DFT results

When CrPd6Au in P4/mmm is calculated with DFT (r2SCAN), the formation energy is -0.12 eV per atom.

When Te2Se in C2, #5 is calculated with DFT (r2SCAN), the formation energy is -0.01 eV per atom.

When Ge4SSe2Te in P4mm is calculated with DFT-PBEsol, the formation energy is -0.18 eV per atom.

We ran r2SCAN+U on K2PuCl4F2 in P-1 and found that its formation energy is -2.64 eV per atom.

Experiment gives NiPt (P4/mmm) a formation enthalpy of -19 kJ/mol (298 K, calorimetry). We ran DFT (r2SCAN) on NiPt in Fm-3m (no spin) and found that its formation energy is 0.51 eV per atom.

Experimentally, Y2O3 (C) has a formation enthalpy of -1905.3 kJ/mol, or -3.9494 eV/atom (298 K). We ran DFT (r2SCAN) on Y2O3 in Pbca, #61 and found that its formation energy is -3.81 eV per atom.

When AgSiBO4 in I-4, #82 is calculated with DFT (r2SCAN), the formation energy is -2.22 eV per atom.

When Li3PmTm2Te6 in C2/m, #12 is calculated with r2SCAN+rVV10, the formation energy is -1.51 eV per atom.